Compound, Symmetry, System, Functional, Remark, Average linear CTE at 300 K [×10⁻⁶ K⁻¹], Grüneisen constant γ at 300 K, C_p(300 K) [J/(mol K)], S(298.15 K) [J/(mol K)], lab value
chalcopyrite MgSiP2, -, -, PET-OMAD-S (machine-learned potential), -, 3.907, 0.506, 83.68, 91.96, -
YAg, "Pm-3m, no. 221", -, PET-OMAD-S (machine-learned potential), -, 16.34, 1.879, 50.22, 91.92, -
Ru3Zr2Si, "P-3m1, no. 164", -, PBEsol, -, 6.939, 1.858, 139.98, 170.94, -
VMo, "Pm-3m, no. 221", -, r2SCAN, -, 6.228, 1.658, 46.84, 53.10, -
AlAs, -, -, PBEsol, -, 3.811, 0.518, 44.22, 55.48, "linear thermal expansion coefficient 5.2 10⁻⁶/K (300 K), Grüneisen parameter 0.66 (high-temperature value, thermal expansion), heat capacity 46 J/(mol K) (single crystal), standard entropy 60.2 J/(mol K) (cubic, 298 K)"
zinc-blende MgSe, "F-43m, no. 216", at 1.5 GPa, r2SCAN, -, 4.096, 0.468, 45.60, 63.38, "MgSe (phase not stated) at ambient pressure: standard entropy 62.8 J/(mol K) (298 K); MgSe (rock salt, Fm-3m) at ambient pressure: heat capacity 47.98 J/(mol K) (298 K)"
rock-salt RbH, -, -, LDA, doubtful, 29.12, 0.995, 38.90, 60.64, -
rock-salt SnP, Fm-3m, -, PET-OMAD-S (machine-learned potential), -, 16.18, 2.013, 48.80, 70.88, -
Pd3PtAl8, Pm-3m, -, r2SCAN, -, 9.005, 1.535, 279.5, 344.5, -
Be3CdTe4, "Cm, no. 8", -, PET-OMAD-S (machine-learned potential), -, 7.635, 0.823, 176.40, 258.64, -
xenotime-type LuAsO4, -, -, r2SCAN, -, 3.979, 0.745, 110.04, 116.28, -
antiperovskite Sc3CSn, -, -, PBEsol, -, 8.183, 1.335, 110.25, 128.50, -
L12 Pd3Sn, Pm-3m, -, PBEsol, -, 12.04, 2.553, 98.76, 151.28, linear thermal expansion coefficient 12.8 10⁻⁶/K (293 K)
Ti4IrPt3Ge4, "P-43m, no. 215", -, PET-OMAD-S (machine-learned potential), -, 7.352, 1.502, 281.3, 375.5, -
cubic MgO2, -, -, r2SCAN, -, 8.067, 1.131, 53.52, 40.89, -
B2 ScAg, "Pm-3m, no. 221", -, PBEsol, -, 13.88, 1.805, 50.48, 83.26, -
Sr, "Fm-3m, no. 225", -, PBEsol, -, 21.34, 1.010, 25.15, 52.68, "linear thermal expansion coefficient 22.5 10⁻⁶/K (298 K, CRC Handbook value), Grüneisen parameter 1, heat capacity 26.4 J/(mol K) (298 K), standard entropy 55.694 J/(mol K) (alpha, single crystal, 298.15 K)"
chalcopyrite MgSiAs2, -, -, r2SCAN, -, 4.381, 0.550, 88.72, 113.08, -
Mg2Ge2P3N, "C2, no. 5", -, PBEsol, -, 3.401, 0.437, 167.92, 191.52, -
AlB2, "P6/mmm, no. 191", -, LDA, -, 8.980, 1.637, 48.12, 34.95, "heat capacity 43.64 J/(mol K) (AlB2 type), standard entropy 34.73 J/(mol K) (298.15 K)"
wurtzite BAs, P63mc, -, r2SCAN, -, 3.840, 0.795, 34.14, 30.92, "BAs (F-43m): standard entropy 31.5 J/(mol K) (298 K); BAs (cubic, F-43m): Grüneisen parameter 0.82; BAs (zinc blende, F-43m): linear thermal expansion coefficient 4.2 10⁻⁶/K (300 to 773 K, powder XRD); BAs (zincblende, F-43m): heat capacity 31.4 J/(mol K) (300 K)"
IrRu, "Pmma, no. 51", -, PET-OMAD-S (machine-learned potential), -, 6.025, 2.209, 47.30, 60.58, -
B2 ScAl, -, -, PET-OMAD-S (machine-learned potential), -, 13.54, 1.510, 45.90, 52.90, -
YSc3P4, "Pm-3m, no. 221", -, PBEsol, -, 9.553, 1.472, 180.08, 195.20, -